formula  symmetry  case  method  remark  result  experiment
MnSe  Cmc2_1, orthorhombic  -  GAM  -  V/N 27.2 Å^3/atom  MnSe (P63mc): volume 24.70 Å³/atom (diffraction)
Mo2Ru3Al  P4/mmm, tetragonal  -  optB88-vdW  doubtful: it includes the strain energy of another functional's geometry  formation enthalpy -0.18 eV per atom  -
NiGa2S4  C2  -  r²SCAN  -  lattice vibrational free energy at 50 K 42 meV per atom; lattice vibrational free energy at 100 K 39 meV per atom; lattice vibrational free energy at 200 K 24 meV per atom; lattice vibrational free energy at 298 K 0.0 meV per atom; lattice vibrational free energy at 600 K -116 meV per atom; lattice vibrational free energy at 1000 K -328 meV per atom  -
Ge7Si4C  Cm, monoclinic  -  r²SCAN+SOC  -  density of states within about 0.4 eV of the Fermi energy 0.065 states/eV per atom  -
CaMg2F6  C2/m, monoclinic  (010) surface plane, CaMg2F6 termination above CaMg2F6, from the bulk band edges  r²SCAN  -  surface EA 0.72 eV  -
Ba3SiI2  Fddd  -  r²SCAN  -  V/N 44.6 Å^3/atom  volume 43.50 Å³/atom (diffraction)
R-3c CaCO3(10-14) on R-3m KBiS2(10-11)  -  -  r²SCAN+rVV10 with HSE06 band edges  -  VBM of CaCO3 relative to KBiS2 -2.47 eV; CBM of CaCO3 relative to KBiS2 2.97 eV  -
Zr3Pt4Sb4  I-42m  -  HSE  -  calculated energy gap 1.42 eV  -
In2IrO6  Pnnm, orthorhombic  at 300 kelvin  r²SCAN  -  frequency at which the normalised accumulated lattice thermal conductivity for 100 nm crystallites reaches 50% 65 1/cm; frequency at which the normalised accumulated lattice thermal conductivity for 100 nm crystallites reaches 90% 170 1/cm  -
K3Ca2IrO6  C2/m, monoclinic  -  r²SCAN  -  ΔE_hull 24 meV per atom; crystal binding energy relative to isolated atoms 4.55 eV per atom; calculated density 4.57 g/cm3; heat of formation with spin-orbit effects included -1.985 eV per atom  -
BaNi2Al5  Immm, orthorhombic  -  r²SCAN  -  electronic density of states at the Fermi level N(E_F) 0.31 per eV per atom  -
C4H20B4I2N2O6  P-1, triclinic  3 GPa  DFT-LDA  doubtful  hole conductivity effective mass (directional harmonic mean) 5.017 mₑ  -
3C-SiC  F-43m  vacancy of C next to interstitial H  HSE  -  E_b for v_{C}•• + H_{i}′ → (v_{C}–H_{i})• (> 0 is attractive) 2.47 eV; E_b for v_{C}• + H_{i}′ → (v_{C}–H_{i})× (> 0 is attractive) 2.17 eV  -
YNi3Al4O12  Im-3, cubic  -  r²SCAN  -  formation enthalpy -2.50 eV per atom  -
ordered Mg0.5Cd0.5Se  R3m, rhombohedral  Li substitutional on Mg (Li_{Mg})  r²SCAN+rVV10 with HSE06 band edges  further charges may be stable  luminescence band width at room temperature for capture of an electron by the defect with charge 0 0.38 eV  -
C14H12Br2O2  C2/c, monoclinic  -  r²SCAN+rVV10  -  electron band mass 5.80 mₑ  -